Calculated properties

1. monoclinic Ag2Ni2RhO6 (C2/m): r2SCAN+U elastic constant C11 197 GPa, elastic constant C12 77.9 GPa, elastic constant C13 55.5 GPa, elastic constant C22 170 GPa, elastic constant C23 59.4 GPa, elastic constant C33 260 GPa
2. orthorhombic Rb2MnO4 (rubidium manganate) (Pnma): r2SCAN+U average volume per atom 18.4 Å^3/atom
3. rhombohedral YScS2 (R3m): r2SCAN (remark: metallic, and in good metals electrons carry most of the heat) K/μ 1.58, compressional wave velocity 6.62 km/s, speed of sound (transverse waves) 3.88 km/s, mean sound speed 4.30 km/s, Debye temperature (ΘD) 474 K, lower limit of lattice thermal conductivity 1.1 W/(m K)
4. amorphous N55Si45 (2.8 g/cm3): r2SCAN+rVV10 (remark: a learned potential made the glass; this method failed its lab check; its conductivities tend to be low) harmonic (Allen-Feldman) thermal conductivity at 100 K 0.515 W/(m K), harmonic (Allen-Feldman) thermal conductivity at 150 K 0.836 W/(m K), harmonic (Allen-Feldman) thermal conductivity at 200 K 1.08 W/(m K), harmonic (Allen-Feldman) thermal conductivity at 250 K 1.26 W/(m K), harmonic (Allen-Feldman) thermal conductivity at 400 K 1.58 W/(m K), harmonic (Allen-Feldman) thermal conductivity at 500 K 1.68 W/(m K)
5. WMn4Al (F-43m): r2SCAN elastic constant C11 281 GPa, elastic constant C12 103 GPa, elastic constant C44 105 GPa
6. Fe3CoPtNi7 (Pmmm), +0.5% biaxial strain in the (001) plane: HSE06 magnetization M 1.50 μB/atom
7. MoxW1−xS2 (x = 0.5)/BiBrTe vdW heterojunction: r2SCAN+rVV10 with HSE06 band edges (remark: this method failed a lab check: barrier for holes) barrier height for holes going from BiBrTe to Mo0.5W0.5S2 0.127 eV
8. tetragonal ZrTiAgAu (P4mm): r2SCAN N(EF) 0.57 per eV per atom
9. Ga2Te3 (Cc), Si on Ga's site, site 4a at 0.03 0.25 0.5: HSE06 (+1/-1) CTL above the VBM 1.06 eV, (+1/-1) CTL below the CBM 0.29 eV
10. hexagonal MoS2 (molybdenum disulphide) (P-6m2): r2SCAN+rVV10 shifted to the HSE06 gap refractive index n (λ → ∞) 3.39, high-frequency dielectric constant ε∞ 11.5, index of refraction at 589 nm 4.37, Δn(λ → ∞) 0.807, birefringence value (Δn) at λ = 589 nm 1.859, energy at which direct absorption first reaches 1 per micrometre 2.10 eV; vs lab value: MoS2 (P63/mmc): electronic permittivity 15.2 (single crystal, in the basal plane, oscillator fit to polarized infrared reflectance), size of the birefringence 2.3 (single crystal); MoS2 (molybdenite, P63/mmc): refractive index 4.7 (at 589.3 nm)
11. cubic Cu6TaNbSe8 (F-43m), selenium-site vacancy, site 16e at 0.62 0.62 0.62: r2SCAN with HSE06 band edges (+1/0) CTL above the VBM 0.94 eV, (+1/0) CTL below the CBM 1.36 eV, (0/-1) CTL above the VBM 2.03 eV, (0/-1) CTL below the CBM 0.27 eV
12. tetragonal MgCd4O5 (I4/m), holes: HSE06+SOC Seebeck coefficient (1e+18 cm⁻³ doping, 600 K) 803 uV/K, Seebeck coefficient (1e+19 cm⁻³ doping, 600 K) 605 uV/K, Seebeck coefficient (1e+20 cm⁻³ doping, 600 K) 407 uV/K, Seebeck coefficient (1e+21 cm⁻³ doping, 600 K) 213 uV/K
13. ZnBe3O4 (I-42m): r2SCAN minimum beryllium–oxygen bond distance d_min 1.65 Å, minimum zinc–oxygen bond distance d_min 1.92 Å
14. trigonal Sn6GeSi5 (P3m1), -1.5% biaxial strain in the (11-20) plane: r2SCAN calculated band-gap energy 0.00 eV
15. monoclinic Zr8C2O (C2/m): r2SCAN ε″ (interband, 0.5 eV) 70, ε″ (interband, 0.75 eV) 43, ε″ (interband, 1 eV) 30, ε″ (interband, 1.25 eV) 23, ε″ (interband, 1.5 eV) 23, ε″ (interband, 2 eV) 18
16. rhombohedral Rb3CrBr6 (R-3c): r2SCAN+U+rVV10 convex hull distance ΔE_hull 18 meV atom⁻¹, calculated density 3.74 g/cm³
17. tetragonal ScTaSn (P4/nmm): r2SCAN colour parameter L* 77, a* value 3, CIELAB yellow-blue coordinate b* 0.00, C*ab 3
18. Ca2Pd2Sb (C2/c), (021) surface: r2SCAN work function φ 3.39 eV
19. orthorhombic YScNi2Zn (Imm2): r2SCAN G-modulus 38.2 GPa, Young's modulus E 102 GPa, Poisson's coefficient ν 0.34, calculated density 6.19 g/cm³, bulk modulus (K) 103 GPa, universal elastic anisotropy (AU) 0.55
20. tetragonal zircon BVO, bismuth-site cobalt, 1 in 8: HSE06 calculated widest band gap in the vicinity of the Fermi level 2.403 eV, calculated electronic gap between occupied and empty levels 2.403 eV, total spin magnetic moment of the cell 4 μB, largest atomic spin magnetic moment 3.143 μB
21. tetragonal Mg2AgAu2 (P4/mbm): r2SCAN G-modulus 23.6 GPa, Young's modulus E 64.7 GPa, Poisson's coefficient ν 0.37, calculated density 9.92 g/cm³, bulk modulus (K) 79.0 GPa, universal elastic anisotropy (AU) 1.6
22. monoclinic Ti4Cu3Ga2 (C2/m): r2SCAN partial DOS of Ti 3d states at EF per eV and Ti atom 0.68, partial DOS of Cu 3d states at EF per eV and Cu atom 0.097, partial DOS of Ga 4s states at EF per eV and Ga atom 0.007, partial DOS of Ga 4p states at EF per eV and Ga atom 0.18
23. tetragonal Ag2TeI4 (I4/m), +0.8% biaxial strain in the (100) plane: SOGGA11-X calculated lowest direct bandgap 4.061 eV
24. monoclinic KBiSnS3 (P2_1/m): r2SCAN+rVV10 mean atoms-in-molecules (AIM) basin volume for K 21.5 Å³, mean atoms-in-molecules (AIM) basin volume for Bi 21.4 Å³, mean atoms-in-molecules (AIM) basin volume for Sn 28.8 Å³, mean atoms-in-molecules (AIM) basin volume for S 31.9 Å³
25. TbNi2B2 (C2/c), (310) surface, ending in NiB2 over Tb: r2SCAN mean in-plane tensile surface stress 2.2 N/m
26. monoclinic La2ZnS4 (P2_1/m): r2SCAN minimum zinc–sulfur bond distance d_min 2.29 Å, minimum lanthanum–sulfur bond distance d_min 2.83 Å
27. monoclinic Pb2TiO(SeO3)2ClF (P2_1): r2SCAN number of electrons in occupied 6s states per Pb atom 1.9, occupied Pb 6s band centre relative to the VBM -5.33 eV, number of electrons in occupied 6p states per Pb atom 0.9, occupied Pb 6p band centre relative to the VBM -2.82 eV, number of electrons in occupied 3d states per Ti atom 1.9, occupied Ti 3d band centre relative to the VBM -3.53 eV
28. rhombohedral CaLa3Ir8 (R3m): HSE06, intrinsic part, bands filled at 300 K spin Hall conductivity σSH from the HSE06 hybrid functional -201 ħ/e S/cm, HSE06 spin Hall conductivity with spin polarization parallel to the spin current 136 ħ/e S/cm
29. orthorhombic Ca3Zn4Si4 (Immm): r2SCAN NN Si–Si separation 2.35 Å, minimum zinc–silicon bond distance d_min 2.37 Å, minimum calcium–zinc bond distance d_min 3.13 Å, minimum calcium–silicon bond distance d_min 3.15 Å
30. rhombohedral AgAlO2 (silver aluminate) (R3m): r2SCAN shifted to the HSE06 gap energy at which direct absorption first reaches 1 per micrometre 3.24 eV, calculated absorption onset relative to the band gap 0.69 eV, energy at which direct absorption first reaches 10 per micrometre 4.06 eV, absorption coefficient at 589 nm from direct transitions 0.00 per μm, ideal solar cell efficiency for a 0.5 μm thick absorber with direct absorption only 1.8 %
31. monoclinic TlBi7V8O32 (P2): r2SCAN magnetization M 0.00 μB/atom
32. orthorhombic Ho2Nb3Ge4 (Pnma): r2SCAN formation energy from the elements -0.83 eV per atom